## Ta2C(01-11) [P-3m1] on top of GaAs(110) [F-43m]
r2SCAN+rVV10 results
shortest distance across: 2.26 Å
interface dipole: 0.37 eV

## Ba3Lu4O9 in No. 155, point defect La_Ba, site 3a at 0 0 0
r2SCAN with HSE06 band edges results
remark: The perfect crystal gains by a distortion that a defect or a carrier set off in another calculation, so it is probably unstable at 0 K, and these numbers are for the undistorted form
emission width at 300 K (hole capture at charge 0): 0.44 eV

## RhNbO4 in No. 109, at 600 K
r²SCAN results
lattice thermal conductivity (a): 5.7 W/(m K)
lattice thermal conductivity (b): 5.7 W/(m K)
lattice thermal conductivity (c): 4.9 W/(m K)

## As2TeS2 in P-1
r2SCAN+rVV10 results
net moment: 0.0 μB per atom

## Ge5S4Se in I4/m
PET-OMat-S (machine-learned potential) results
energy of formation: -0.2 eV per atom

## Ni3RhO6 in R-3
r2SCAN+U results
site moments (Ni): 1.49 μB

## ScTiCo in No. 189
r²SCAN results
calculated band gap: 0.0 eV

## Ba2MgSi2O7 in No. 15, point defect K_Ba
r2SCAN with HSE06 band edges results
remark: further charges may be stable
emission width at 300 K (electron capture at charge 0): 0.77 eV

## Nb4SiBi2 in No. 140
r²SCAN results
field gradient Vzz (Nb): -4.45 ×10²¹ V/m²
field gradient's asymmetry (Nb): 0.99
quadrupole coupling size (Nb): 34.4 MHz
highest NQR line (Nb): 5.25 MHz
field gradient Vzz (Si): 3.16 ×10²¹ V/m²
field gradient's asymmetry (Si): 0.00

## BaRh2Sn2 in P21/c
r²SCAN results
states at the Fermi level per eV per atom of its element (Ba 5d): 0.36
states at the Fermi level per eV per atom of its element (Rh 4d): 0.43
states at the Fermi level per eV per atom of its element (Sn 5s): 0.037
states at the Fermi level per eV per atom of its element (Sn 5p): 0.36

## GdMnGe2O7 in No. 67, at 600 K
r2SCAN+U results
frequency below which heat is carried (50%): 66 cm-1
frequency below which heat is carried (90%): 269 cm-1

## Ca6S5Se in No. 12, at 2 GPa
mTASK results
remark: doubtful: the run may have ended in a false, metastable or unconverged electronic or spin state
calculated smallest direct gap: 4.652 eV

## Cu2SiTe2Se in Cmc21
r²SCAN results
elastic constant (C44): 20.0 GPa
elastic constant (C55): 25.0 GPa
elastic constant (C66): 29.9 GPa

## NaAg2AcF8 in No. 97
r²SCAN results
field gradient Vzz (Ac): 16.0 ×10²¹ V/m²
field gradient's asymmetry (Ac): 0.00
field gradient Vzz (F): 9.45 ×10²¹ V/m²
field gradient's asymmetry (F): 0.10

## Cs2EuO2 in No. 60
r²SCAN results
volume: 27 Å³ per atom

## HfS2 monolayer contacted by Ta(110)
r2SCAN+rVV10 with HSE06 band edges results
remark: the sheet didn't stay whole; this method failed a lab check: a barrier's change between two contacts, against spectra
electron barrier: 0.521 eV
hole barrier: 1.532 eV

## YAlSe3 in No. 6
r2SCAN+rVV10 results
energy of formation: -1.6 eV per atom

## Mn3SiO8 in C2/m
HSE06 results
volume: 9 Å³ per atom

## Ca2PaH8 in No. 71
r²SCAN results
mean Bader charge (Ca): 1.49 e
mean Bader charge (Pa): 2.10 e
mean Bader charge (H): -0.64 e

## scheelite LaNbO4
HSE06 results
calculated band gap: 5.8 eV
measured: LaNbO4 (monoclinic fergusonite, C2/c): band gap 4.35 eV (powder, UV-vis diffuse reflectance)

## TaNbSe in No. 99
rVV10 results
remark: without LO-TO splitting
top optical phonon: 244 cm⁻¹

## Sn2Si3Se6 in No. 5
r²SCAN results
lowest optical phonon at the zone centre (negative if imaginary): -125.8 cm⁻¹

## Ac2Mg6Si3 in P-62m
r²SCAN results
electrons per atom (filled shells, Ac 6d): 2.6
band centre from the Fermi level (filled shells, Ac 6d): -2.45 eV
electrons per atom (filled shells, Ac 5f): 0.5
band centre from the Fermi level (filled shells, Ac 5f): -2.57 eV
electrons per atom (filled shells, Si 3p): 3.8
band centre from the Fermi level (filled shells, Si 3p): -2.41 eV

## In2AlN2Sb in No. 164
optB88-vdW results
density of states within about 0.2 eV of the Fermi level: 0.177 states/eV per atom

## YAgF4 in No. 65
HSE06 results
calculated least direct gap: 4.38 eV
calculated band gap with spin-orbit coupling: 4.25 eV

## TaPd in P4/nmm, -1.5% biaxial strain in the (001) plane
HSE06 results
calculated band gap: 0.0 eV

## Al3PAs2 in P63mc, on the lattice of Ga3PAs2
HSE06 results
calculated band gap: 2.3 eV

## Na3Ca3GaP4 in P63mc
r²SCAN results
field gradient Vzz (Na): 1.26 ×10²¹ V/m²
field gradient's asymmetry (Na): 1
quadrupole coupling size (Na): 3.16 MHz
highest NQR line (Na): 1.82 MHz
field gradient Vzz (Ca): -1.07 ×10²¹ V/m²
field gradient's asymmetry (Ca): 0.90

## Ta5Ru in Cmmm
PET-OMat-S (machine-learned potential) results
lowest optical phonon at the zone centre (negative if imaginary): 97.42 cm⁻¹

## 1T-NbS2, point defect Se_S, 1 in 18
sX-LDA results
density of states within about 0.4 eV of the Fermi level: 0.457 states/eV per atom

## BaAlSi in No. 194
r²SCAN results
unscreened plasma energy of free electrons: 3.34 eV
least unscreened plasma energy over polarisations: 2.24 eV
lowest plasmon: 11.21 eV
sunlight absorbed by an opaque piece: 61 %
daylight through a 10 nm film: 38 %
width of hyperbolic range: 0.20 eV

## AsGaO2S in P4mm
rVV10 results
lowest optical phonon at the zone centre (negative if imaginary): -177.8 cm⁻¹